Computed values

RePt2 [Cmcm, No. 63] was studied in CHGNet 0.3.0 (machine-learned potential) (remark: doubtful: it relaxed to a cell whose proportions differ from the given one's by over 8%), where its volume equals 15.5 Å^3/atom.
glassy Ge8Te9S83 was studied in r2SCAN+rVV10 (remark: a learned potential made the glass), where its specific mass equals 2.64 g/cm³.
Experiment gives unstrained Al4CO4 (Cmc21) a volume of 12.46 Å³/atom (diffraction). Within DFT (PBEsol), Al4CO4 [Cmc21] (-1% uniaxial strain along [100]) is found to have a volume of 12.5 Å^3/atom.
Na3Np2VN6 [C2/m] was studied in r2SCAN shifted to the HSE06 gap, where its direct absorption edge (α = 10 μm⁻¹) equals 1.48 eV and its ideal solar cell efficiency for a 0.5 μm thick absorber with direct absorption only equals 31.5 %.
Within r2SCAN + spin-orbit coupling, electrons in the conduction band of SrSi7N10 [Pc, No. 7] is found to have a thermopower at 300 K for a doping level of 1e+18 cm⁻³ of -397 μV/K, a thermopower at 300 K for a doping level of 1e+19 cm⁻³ of -207 μV/K, a thermopower at 300 K for a doping level of 1e+20 cm⁻³ of -65 μV/K and a thermopower at 300 K for a doping level of 1e+21 cm⁻³ of -29 μV/K.
A neutral S interstitial in Mg2STe [I-42d] (32-atom cell, from the pure elements) was studied in SG4, where its defect formation energy equals 0.55 eV.
La3Rh2PtSn3 [P-62m, No. 189] was studied in r2SCAN meta-GGA, where its elastic tensor component C11 equals 145 GPa, its elastic tensor component C12 equals 71.9 GPa, its elastic tensor component C13 equals 78.6 GPa, its elastic tensor component C33 equals 165 GPa and its elastic tensor component C44 equals 46.8 GPa.
Within DFT (PBEsol), Mn3CoMoGe3 [P6_322, No. 182] is found to have a D(E) averaged from about 0.4 eV below to about 0.4 eV above EF of 0.769 states/eV per atom, a spin polarisation near the Fermi level of -41.26 % and a largest on-site spin moment of 3.059 μB.
Within r2SCAN meta-GGA, Mg2CoGe6 [Cmce, No. 64] is found to have an E_form of 0.00 eV/atom.
Within r2SCAN+rVV10 with HSE06 band edges, interstitial H in CuGa3As2Te2 [P-4m2] (in the growth that favours it most) is found to have a formation energy (EF = Eg/2) of 1.92 eV.
Within DFT (PBEsol), Sc5S6 [C2/m, No. 12] is found to have a volumetric mass density of 3.44 g/cm³, an energy relative to competing phases of -30 meV per atom and a DOS at EF of 0.41 per eV per atom.
NiCrTeO6 [P-31c, No. 163] was studied in r2SCAN+U, where its volumetric mass density equals 5.82 g/cm³.
KCaVBr6 [C2/c, No. 15] was studied in r2SCAN + spin-orbit coupling, where its magnetic polarization J (spin only) equals 0.08 T.
Within r2SCAN+rVV10, C7H13N3 [P-1, No. 2] is found to have a shortest H–N bond length of 1.03 Å, a shortest C–H bond length of 1.09 Å and a shortest C–N bond length of 1.30 Å.
TiMoC2 [R-3m, No. 166] was studied in r2SCAN meta-GGA, where its bulk modulus equals 310 GPa.
BaZnSbH [P4/nmm, No. 129] was studied in r2SCAN+rVV10, where its net magnetization equals 0.00 μB per atom.
As measured, BiCuOS0.5Se0.5 (alloy, P4/nmm) has a band gap of 0.89 eV (infrared diffuse reflectance). Bi2Cu2O2SeS [P4mm] was studied in r2SCAN meta-GGA, where its calculated minimum vertical band gap in the presence of SOC equals 0.37 eV.
Within r2SCAN meta-GGA, EuPtSbO6 [P-31c, No. 163] is found to have a distance to the convex hull of 0.0 meV per atom, an atomisation energy per atom of 4.82 eV/atom, a volumetric mass density of 7.85 g/cm³ and an E_form (SOC) of -1.783 eV/atom.
Pu2AsO2 [P-3m1, No. 164] was studied in r2SCAN meta-GGA, where its zz component of the As electric-field-gradient tensor in its principal axis system equals -2.04 ×10²¹ V/m², its asymmetry parameter of the electric field gradient at As equals 0.39, its unsigned quadrupole coupling constant (QCC) of As equals 15.3 MHz, its highest zero-field quadrupole resonance frequency of the As nuclei equals 7.87 MHz, its zz component of the O electric-field-gradient tensor in its principal axis system equals -1.40 ×10²¹ V/m² and its asymmetry parameter of the electric field gradient at O equals 0.37.
Within PBE+D3, Ca2ZnSi2O7 [P-42_1m, No. 113] is found to have an E_form of -2.81 eV/atom.
Within PET-OMAD-S (machine-learned potential), NiBi2 [C2/m] (at 0.5 GPa) (remark: without LO-TO splitting) is found to have a maximum zone-center phonon frequency (no LO-TO splitting) of 208 cm⁻¹.
Within r2SCAN+rVV10, CsAuTe3 [C2/c] is found to have a tellurium 5p occupation number per atom of 4.3 and a band center ε_5p − E_VBM of occupied Te states of -2.38 eV.
glassy In9As29Sb10Se52 was studied in r2SCAN+rVV10 (remark: a learned potential made the glass), where its high-frequency dielectric constant ε∞ equals 9.57 and its static relative permittivity equals 18.8.
PtVS4 [P1, No. 1] was studied in HSE06 hybrid DFT, where its calculated band gap energy Eg of the free-standing monolayer equals 1.50 eV.